FeWO4 (space group Cmmm); HSE06; largest sphere-integrated Fe moment magnitude 4.04 Bohr magnetons; largest sphere-integrated W moment magnitude 0.43 Bohr magnetons; largest sphere-integrated O moment magnitude 0.13 Bohr magnetons [expt.: FeWO4 (P2/c): ordered moment 4.75 μB (for Fe, at 30 K, by neutron diffraction, on a powder)]
beta-Sr2CrO4; HSE06; largest sphere-integrated Cr moment magnitude 1.54 Bohr magnetons